MoRu₂H₃ (P3m1) was studied in r2SCAN meta-GGA, where its shear modulus μ equals 155 GPa and its modulus of elasticity equals 392 GPa.

Within HSE06@PBE, hexagonal diamond Si ((0001)-plane biaxial strain: +2%) is found to have a theoretical E_gap of 0.9 eV. In the lab, unstrained Si (4-layer polytype, P63/mmc) shows a band gap of 1.2 eV (optical transmission).

Within HSE06@PBE, a neutral selenium-on-gallium antisite defect (Se_Ga) (site 2 of 2) in defect chalcopyrite HgGa₂Se₄ (I4̄) (35-site supercell) (remark: doubtful: the result may have an error that comes from the set-up or the analysis) is found to have a maximum site-projected spin moment of 0.184 μ_B.

AlBNP (P3m1) (-1% strain applied along the [112̄0] axis) was studied in DFT (PBE), where its V/N equals 12 Å³ per atom.

Within r2SCAN meta-GGA, ReFeP (P6̄2m) (non-spin-polarized) is found to have a ρ of 12.98 g/cc, a cohesive energy Ec of 5.44 eV per atom and a DOS(EF) of 0.50 per eV per atom.

Within r2SCAN meta-GGA, ScPtHg (F4̄3m) is found to have a ρ of 11.14 g/cc, a cohesive energy Ec of 4.09 eV per atom and a DOS(EF) of 0.51 per eV per atom.

ZnTe (F-43m) (+3% biaxial strain in the (001) plane) was studied in DFT (PBEsol), where its bulk modulus B0 equals 46 GPa. Measurements on unstrained ZnTe (F-43m) find a bulk modulus of 51 GPa.

Within linear response in r²SCAN, Sr₄NiPtCu₂ (P6̄m2) is found to have an electron-phonon mass enhancement parameter λ at the r2SCAN level of 0.19.